First-principles data

| Formula | Symmetry | Theory | Remark | Result | lab value |
|---|---|---|---|---|---|
| K2GeAs2 | Ibam | r²SCAN+rVV10 | - | principal EFG component V_zz at As -22.36 10²¹ V/m²; EFG asymmetry parameter η at As 0.75; ⁷⁵As nuclear quadrupole resonance (NQR) frequency 91.7 MHz; arsenic-75 nuclear quadrupole coupling 168.14 MHz | - |
| CsFeTiO4 (cesium iron titanium oxide) | C2 | r²SCAN+U | - | volume per atom 19.2 Å³ per atom | - |
| ordered Mg2Sn0.75Si0.25 | Pm-3m | PBE | - | volume per atom 25.0 Å³ per atom | - |
| LiB3 (lithium boride) | P4/mbm | HSE06 | - | calculated energy band gap 0.41 eV | - |
| YAlC (yttrium aluminum carbide) | Cmcm | r2SCAN | - | ρ(300 K) 22.6 uOhm cm | - |
| PbSb2O6-type calcium metaantimonate | - | HSE06 | without LO-TO splitting | maximum zone-center phonon frequency (no LO-TO splitting) 682 cm^-1 | - |
| Na2PdAs2 | Cmcm | r2SCAN | without LO-TO splitting | maximum zone-center phonon frequency (no LO-TO splitting) 289 cm^-1 | - |
| MnFeCoGe (manganese iron cobalt germanide) | F-43m | r2SCAN | - | largest atom-resolved magnetic moment 2.97 Bohr magnetons; magnetization 1.03 T; abs(P(E_F)) 81 %; energy of the lowest non-ferromagnetic order relative to the ferromagnetic state 16 meV per magnetic atom | saturation moment per atom = 1.02 μB (polycrystal, 5 K, saturation magnetisation) |